Simulation summary

Within r2SCAN+rVV10, BSe (boron monoselenide) (R3m) is found to have an ab-plane effective electron mass of 0.31 m_e and an electron mass parallel to the c-axis of 0.66 m_e.
Within r2SCAN, sodium silver zirconium selenide (NaAg3ZrSe4) (P-43m) is found to have a volume per atom of 28 A^3/atom.
A vacancy on the O sublattice in magnesium zinc oxide (Mg5ZnO6) (C2/m) (Wyckoff 8j, x = 0.25, y = 0.17, z = 0.25) was studied in HSE06 (remark: further charges may be stable), where its ε(2+/1+) − Ev equals 2.46 eV, its Ec − ε(2+/1+) equals 3.04 eV, its ε(1+/0) − Ev equals 3.14 eV and its Ec − ε(1+/0) equals 2.36 eV.
Within r2SCAN, the Lu-Pt-Ga compound Lu2PtGa (Fm-3m) is found to have a magnetization M of 0.0 Bohr magnetons per atom.
C13H8AuN3S2 (C2) was studied in r2SCAN+rVV10 shifted to the HSE06 gap, where its direct-transition absorption onset at α = 1 × 10⁴ cm⁻¹ equals 3.14 eV, its calculated absorption onset relative to the band gap equals 0.05 eV, its direct-transition absorption onset at α = 10 × 10⁴ cm⁻¹ equals 3.59 eV, its 589 nm absorption coefficient due to k-conserving transitions equals 0.00 per μm and its ideal PCE at 0.5 μm absorber thickness (direct transitions only) equals 2.9 %.
Within r2SCAN, ZnAlSn (P4/nmm) is found to have a g(EF) of 0.39 per eV per atom.
Ti2MoAl (Fm-3m) was studied in r2SCAN, where its free-carrier plasma energy without interband screening equals 3.56 eV, its lowest-energy plasmon equals 16.81 eV, its solar absorptance αs (opaque) equals 40 %, its T_lum (film thickness 10 nm) equals 19 % and its average imaginary part of the interband relative permittivity (800–2500 nm) equals 41.
A Cu-for-Mo substitution in molybdenite (molybdenum disulfide) (P6_3/mmc) was studied in r2SCAN+rVV10 with HSE06 band edges, where its E_ZPL (hole capture, initial charge -2) equals 1.04 eV, its Franck–Condon relaxation energy on hole trapping by the -2 charge state equals 0.05 eV, its emission peak energy for radiative hole capture in charge state -2 equals 1.00 eV and its luminescence band width at 300 K for capture of a hole by the defect with charge -2 equals 0.12 eV.
the Sr-Ag-Au compound Sr2Ag3Au2 (C2/m) was studied in r2SCAN (remark: metallic, and in good metals electrons carry most of the heat), where its Pugh's ratio B/G equals 2.77, its vl equals 3.14 km s⁻¹, its speed of sound (transverse waves) equals 1.55 km s⁻¹, its average sound velocity equals 1.74 km s⁻¹, its Debye temp. equals 180 K and its minimum lattice thermal conductivity κ_min equals 0.42 W m⁻¹ K⁻¹.
the Sc-Co-Al compound ScCo2Al (Fm-3m) (in the unit cell of ScCo2Sn) was studied in HSE03 (remark: doubtful; without LO-TO splitting), where its highest phonon wavenumber at q = 0 (without LO–TO splitting) equals 262 cm-1.
Electrons as charge carriers in barium magnesium sulfide (Ba2MgS3) (Pnma) was studied in HSE06 + spin-orbit coupling, where its S at carrier concentration 1e+18 cm⁻³ and T = 600 K equals -490 μV/K, its S at carrier concentration 1e+19 cm⁻³ and T = 600 K equals -295 μV/K and its S at carrier concentration 1e+20 cm⁻³ and T = 600 K equals -121 μV/K.
Interstitial Na in InSeS (P21/c) was studied in the study of a defect in DD-RSH-CAM (with r2SCAN+rVV10's lattice and size correction), where its DD-RSH-CAM donor transition level below the conduction band minimum equals 1.10 eV, its acceptor charge transition level (CTL) of the defect above EV in DD-RSH-CAM equals 1.38 eV and its min(ET − EV, EC − ET) for the deepest defect level in DD-RSH-CAM equals 1.10 eV.
Within r2SCAN, cesium potassium scandium fluoride (Cs3K2ScF9) (P-3m1) is found to have a magnetic polarization J of 0.038 T and a Fermi-level spin polarization of -100 %.
A (0001) slab of Ta-Nb compound Ta2Nb5 (R-3m) (slab thickness = 13.3 Å) was studied in MACE-MPA-0 (machine-learned potential), where its surface energy per unit area equals 2.8 J m⁻².
Within LDA, manganese platinum arsenide (Mn3PtAs) (P-4m2) is found to have an E_form of 0.5 eV atom⁻¹.
the Fe-Ni compound FeNi2 (Cmcm) was studied in r2SCAN, where its magnetic polarization J equals 1.51 T and its Fermi-level spin polarization equals -72 %. As measured, FeNi2 (alloy, Fm-3m) has a saturation moment per atom of 1.444 μB (2 K, SQUID).
Within rev-vdW-DF2, tungsten titanium molybdenum sulfide (W2TiMoS8) (Pmm2) is found to have a DOS within ~0.4 eV of EF of 0.286 states/eV per atom.
Within Boltzmann equation in the hybrid HSE06, Al2GeTe (I-42d) (temperature: 300) is found to have a κl,avg (HSE06, T = 300 K) of 22.3 W m⁻¹ K⁻¹, a lattice thermal conductivity along the least conductive direction at 300 K (BTE, HSE06) of 21.61 W m⁻¹ K⁻¹, a ratio of maximum to minimum directional lattice thermal conductivity at 300 K from the Boltzmann transport equation with HSE06 of 1.05, an avg. phonon linewidth/frequency (300 K, BTE, HSE06) of 0.74 % and a relative coherence contribution to the lattice thermal conductivity at 300 K (BTE, HSE06) of 0.66 %.
the La-Mg-Bi compound La3MgBi5 (P6_3/mcm) was studied in r2SCAN+rVV10, where its maximum phonon frequency equals 233 cm-1, its mean vibrational frequency equals 88 cm-1, its Debye temperature from the mean phonon frequency equals 169 K, its widest gap in the phonon density of states equals 25 cm-1, its zero-point energy correction equals 16.4 meV atom⁻¹ and its gravimetric heat capacity at constant volume (298 K) equals 0.148 J/(g K).
Within r2SCAN, the Ti-Fe-Ni-Bi compound Ti2FeNiBi2 (I-42d) is found to have a shear modulus μ of 56.5 GPa, an elastic modulus of 142 GPa, a Poisson's coefficient ν of 0.25, a crystallographic density Dx of 9.43 g/cm3, an inverse volume compressibility of 95.1 GPa and a universal anisotropy index A^U of 0.19.
barium osmium silicide (BaOs2Si2) (Fddd) was studied in r2SCAN, where its wavelength of the dip in R(λ) equals 690 nm and its reflectance at the local minimum of the reflection spectrum equals 38 %.
Within r2SCAN, CeMnON (Pmc2_1) is found to have a Mn-site Vzz of -2.92 ×10²¹ V/m², an asymmetry parameter of the electric field gradient at Mn of 0.59, a modulus of the manganese nuclear quadrupole coupling e²Qq/h of 23.3 MHz, a highest Mn NQR frequency of 6.59 MHz, an O-site Vzz of 3.78 ×10²¹ V/m² and an asymmetry parameter of the electric field gradient at O of 0.49.
the Pd-Pt-Ni compound PdPt4Ni3 (I4/mmm) (ε_biax = +0.5% in the (110) plane) was studied in PBEsol, where its cell length a equals 3.810 Å, its cell parameter along the c axis equals 14.80 Å, its crystallographic density Dx equals 16.43 g/cm3, its nearest-neighbor distance averaged over all atoms equals 2.618 Å, its shortest bond length from Pd to its first coordination sphere equals 2.682 Å and its maximum distance from Pd to its first-shell neighbors equals 2.715 Å.
the Mg-Ag-Al compound Mg2AgAl (Cmcm) was studied in r2SCAN, where its intraband plasma frequency equals 5.52 eV, its rms Fermi velocity ⟨v_F²⟩^(1/2) equals 9.04 ×10⁵ m/s, its product of electrical resistivity ρ and carrier mean free path λ equals 15.5 ×10⁻¹⁶ Ω m², its smallest intraband plasma frequency equals 4.58 eV, its Drude plasma energy (maximum over directions) equals 6.10 eV and its ρλ product along the best axis equals 13.0 ×10⁻¹⁶ Ω m².